Values from experiment

compound, source, unit cell volume
"CuHf2 (C11b, I4/mmm, Z = 2)", experimental, "111.7 Å³, or 18.61 Å³ per atom"
"LaNi5 (CaCu5 type, P6/mmm, Z = 1, 298 K, X-ray diffraction)", experimental, "86.75 Å³, or 14.46 Å³ per atom"
"Pb5(AsO4)3Cl (apatite, P63/m, 42 atoms per cell, powder, X-ray Guinier camera)", experimental, "678.8 Å³, or 16.16 Å³ per atom"
"H3BO3 (orthoboric acid-T, ABC stacked, P32, Z = 6, 297 K, X-ray diffraction)", experimental, "411 Å³, or 9.79 Å³ per atom"
"MnAs2F12 (I-42d, 60 atoms per cell, 293 K)", experimental, "870.5 Å³, or 14.51 Å³ per atom"
"LiF (NaCl type, Fm-3m, 8 atoms per cell)", experimental, "65.35 Å³, or 8.17 Å³ per atom"
"KAlF4 (H0_8, P4/mmm, 6 atoms per cell)", experimental, "77.94 Å³, or 12.99 Å³ per atom"
"YbP (rock salt (NaCl type), Fm-3m, Z = 4, single crystal, 300 K, X-ray diffraction)", experimental, "170.2 Å³, or 21.28 Å³ per atom"
"NaFeO2 (O3-type layered, R-3m, hexagonal axes, 12 atoms per cell, powder, hexagonal setting, crystallographic value from earlier work)", experimental, "127.1 Å³, or 10.59 Å³ per atom"
"AuAl2 (face-centred cubic, Fm-3m, 12 atoms per cell)", experimental, "216 Å³, or 18.00 Å³ per atom"
"ErBr3 (FeCl3 type, R-3, hexagonal axes, Z = 6)", experimental, "823 Å³, or 34.29 Å³ per atom"
"TlCuZrSe3 (Cmcm, 24 atoms per cell, single crystal, single-crystal X-ray diffraction)", experimental, "561.5 Å³, or 23.40 Å³ per atom"